compound  symmetry  case  method  remark  result  expt.
CeAuAl  Pnma  -  r²SCAN  metallic, and in good metals electrons carry most of the heat  Pugh's ratio B/G 2.50; longitudinal wave speed c_L 3.61 km/s; transverse elastic wave velocity v_t 1.85 km/s; v_m 2.07 km/s; Debye temperature (Θ_D) 218 K; glass limit of κ_lat 0.51 W/m-K  -
PdTe4 (palladium telluride)  No. 53  -  r2SCAN+rVV10  -  σ_abs/V for a small spherical nanoparticle in water at λ = 400–700 nm 15 μm²/μm³; σ_abs/V for a small spherical nanoparticle in water at λ = 700–1350 nm 3.7 μm²/μm³  -
TaMoN (tantalum molybdenum nitride)  No. 129  tin replacing tantalum (Sn_Ta), substitution level 1/8  WC  doubtful: it includes the strain energy of another functional's geometry  substitution energy 4.7 eV  -
CaZn2N2 (calcium zinc nitride)  No. 164  electrons in the conduction band  r2SCAN + SOC  -  Seebeck coefficient S at T = 900 K and doping concentration 1e+18 cm⁻³ -411 uV/K; Seebeck coefficient S at T = 900 K and doping concentration 1e+19 cm⁻³ -222 uV/K; Seebeck coefficient S at T = 900 K and doping concentration 1e+20 cm⁻³ -84 uV/K  -
Cs2BaTiSe5 (cesium barium titanium selenide)  No. 19  (001) face  r2SCAN+rVV10  -  surface energy σ 0.4 J m-2  -
Au3In2Sn  P21/m  -  r²SCAN  -  bare Drude plasma energy 6.66 eV; smallest principal Drude plasma energy ħω_p 6.10 eV; lowest volume plasmon energy E_p 10.64 eV; plasmonic FOM (−Re ε/Im ε) at 633 nm 1.6; solar absorptivity of the opaque material 15 %; visible light transmission (VLT) through a 10 nm film 20 %  -
NaRhSSe  No. 160  -  r²SCAN  -  ρ 5.126 g/cm³; mean NN distance 2.545 Å; lattice parameter a 3.685 Å; lattice parameter c 19.58 Å; mean distance d_avg of the 6 nearest atoms from the Rh site 2.461 Å  -
TaS5 (tantalum sulfide)  No. 11  -  r2SCAN+rVV10  -  Ta 5d PDOS at E_F (states/eV/Ta atom) 0.63; S 3p PDOS at E_F (states/eV/S atom) 0.18  -
C28H20Cl6FeN4  P-1  -  r2SCAN+rVV10  -  C 2p PDOS per atom integrated over occupied states 2.6; centre of gravity of the occupied C 2p states with respect to the top of the valence band -5.57 eV; Cl 3p PDOS per atom integrated over occupied states 5.1; centre of gravity of the occupied Cl 3p states with respect to the top of the valence band -4.15 eV  -
Mg30ZnCrO32 (magnesium zinc chromium oxide)  No. 123  -  r2SCAN+U  -  electron DOS effective mass 1.2 m₀; conduction-band effective DOS at room temperature 3.3e+19 cm^-3; energy of the next same-spin conduction band above the lowest conduction band 0.21 eV; E_CBM(opposite spin) − E_CBM 0.16 eV; valence-band hole effective mass 40 m₀; m*_DOS,h 7.8 m₀  -
HfNiIrZn intermetallic  No. 119  -  r²SCAN  -  total DOS at the Fermi energy calculated with SOC 0.30 per eV per atom; atomization energy per atom with SOC 5.23 eV atom⁻¹  -
InAlP2 (indium aluminum phosphide)  No. 122  at the r2SCAN geometry  G0W0 from r2SCAN  -  computed VBM–CBM gap 2.6 eV  In0.5Al0.5P (zincblende random alloy, F-43m): smallest direct gap 2.6 eV (film, low-temperature optical absorption)
Br2F4K2V  No. 69  -  r2SCAN+U  -  electron DOS effective mass 12 m₀; conduction-band effective DOS at room temperature 1e+21 cm^-3; energy of the next same-spin conduction band above the lowest conduction band 0.23 eV; E_CBM(opposite spin) − E_CBM 0.70 eV; valence-band hole effective mass 7.0 m₀; m*_DOS,h 4.4 m₀  -
Cd2ZnTe3 (cadmium zinc telluride)  No. 9  tellurium on the cadmium site (Te_Cd), at (0.0, 0.25, 0.5), Wyckoff 4a  r2SCAN+rVV10 with HSE06 band edges  -  emission linewidth at room temperature for electron capture by the +1 charge state 0.34 eV  -
B7Co3IO13  No. 161  -  r2SCAN+U  -  Néel temperature T_N 15 K; mean-field transition temperature T_MF 32 K; Θ_CW -36 K  B7Co3IO13 (F-43c): Néel temperature 38 K
Fe7Co2 intermetallic  No. 164  -  r²SCAN  -  ΔH_f -0.1 eV atom⁻¹  -
MgCdZn2Te4 (magnesium cadmium zinc telluride)  No. 121  cobalt replacing magnesium (Co_Mg)  r2SCAN+rVV10 with HSE06 band edges  further charges may be stable  ZPL position for hole capture by a center of charge -1 1.62 eV; lattice reorganization energy λ (h⁺ capture, initial q = -1) 0.17 eV; mean phonon energy ħω for hole capture at q = -1 16 meV; lower bound on the Huang–Rhys factor S for hole capture in charge state -1 10.7; classical energy barrier for hole capture by multiphonon emission at charge -1 3.03 eV; free-to-bound emission peak (radiative hole capture, initial q = -1) 1.45 eV  -
KO2Sb  No. 15  -  r²SCAN  -  ρ 4.25 g/cm³; decomposition energy ΔE_d (compound minus competing phases) -37 meV/atom; E_coh per atom 3.92 eV atom⁻¹  -
KTlO2  P-3m1  -  mBJ  -  CBM effective mass 0.48 m₀  -
BaMgAu2  Pnma  -  r²SCAN  -  reflectance at a wavelength of 450 nm 50 %; reflectance at a wavelength of 550 nm 55 %; reflectance at a wavelength of 633 nm 65 %; reflectance at a wavelength of 650 nm 65 %  -
ScAuAgGa intermetallic  No. 216  (110) face, thickness t = 6.9 Å  PBEsol  doubtful: the cells may differ in a second way, such as a distortion that only some of them made, so their differences needn't come from the stated change  mean density of states in a window of roughly ±0.2 eV centred on E_F 0.590 states/eV per atom  -
DyAl3Cl12 (dysprosium aluminum chloride)  No. 151  magnesium replacing aluminum (Mg_Al), Wyckoff position 3b (0.93, 0.07, 5/6), most favorable growth conditions for this defect  r2SCAN+rVV10 with HSE06 band edges  further charges may be stable  formation energy ΔE_f with the Fermi level at the center of the bandgap 0.38 eV  -
Rh3B2 (rhodium boride)  No. 43  -  r²SCAN  -  σ_abs/V for a small spherical nanoparticle in water at λ = 400–700 nm 18 μm²/μm³; σ_abs/V for a small spherical nanoparticle in water at λ = 700–1350 nm 5.7 μm²/μm³  -
interface between Mg and Al2O3  -  -  r²SCAN  a learned potential made the glass; this method failed a lab check: effective work function on HfO₂  Φ_m,eff 3.41 eV  -